Computed values

At the DFT-r2SCAN level, Fe4LuGe2 [Pnnm, no. 58] shows a bulk modulus of 126 GPa. Experiment gives Fe4LuGe2 (ZrFe4Si2-type, P42/mnm) a bulk modulus of 160 GPa (high-pressure powder x-ray diffraction).